DFT results

CuAu-ordered GaP0.5As0.5 | GGA-PBEsol | elastic constant C33 122.4 GPa | elastic constant C44 60.49 GPa | Poisson's ratio (Hill average) 0.245 | Vickers hardness (empirical estimate) 7.224 GPa | longitudinal speed of sound in a polycrystal 5.449 km/s | transverse speed of sound in a polycrystal 3.166 km/s
CuAuCl4 [C2/c, no. 15] | r²SCAN+D4 | volume 21.2 Å³ per atom
antifluorite Li2Se, +0.5% biaxial strain in the (001) plane | GGA-PBEsol | volume 17.7 Å³ per atom; vs measured: unstrained Li2Se (Fm-3m): volume 18.05 Å³/atom (diffraction)
A-La2O3, +3% biaxial strain in the (0001) plane | r²SCAN | volume 16.8 Å³ per atom; vs measured: unstrained La2O3 (Ia-3): volume 18.62 Å³/atom (diffraction)
layered LiCoO2 | r²SCAN+U, harmonic | lowest optical phonon at Γ (negative if imaginary) by r2SCAN+U 249 cm⁻¹ | highest phonon at Γ without the LO shift by r2SCAN+U 616 cm⁻¹ | lowest phonon among the waves that double the cell (negative if imaginary) by r2SCAN+U 88 cm⁻¹ | most imaginary phonon (negative, or 0 if there is none) by r2SCAN+U 0 cm⁻¹ | top of the phonon spectrum by r2SCAN+U 712 cm⁻¹ | mean phonon frequency by r2SCAN+U 434 cm⁻¹; vs measured: highest zone-centre phonon 595 cm⁻¹ (rhombohedral layered, Raman spectroscopy)
P [I-43d, no. 220] | r²SCAN+rVV10 | magnetic moment 0.00 μB per atom
GdBiO3 [P3m1, no. 156] | r²SCAN | density 9.22 g/cm³ | cohesive energy 5.41 eV/atom
MnVO3(SO4) [P21, no. 4] | r²SCAN+rVV10 | volume 13.7 Å³ per atom
SmZnBi3 [Pm-3m, no. 221] | r²SCAN+rVV10 | formation energy 0.09 eV per atom
Rb2ThF6 [P-62m, no. 189] | r²SCAN | density 5.50 g/cm³ | cohesive energy 5.29 eV/atom
As2Te3O11 [P-1, no. 2] | r²SCAN+D4 | static dielectric constant 16.8
Tl2ThF6 [P-62m, no. 189] | r²SCAN with spin-orbit coupling | spin splitting at the valence edge in r2SCAN 0.000 meV | Rashba coefficient of the valence edge in r2SCAN 0.00 eV Å | spin splitting at the conduction edge in r2SCAN 0.000 meV | Rashba coefficient of the conduction edge in r2SCAN 0.00 eV Å | valley splitting of the valence edge in r2SCAN 0.000 meV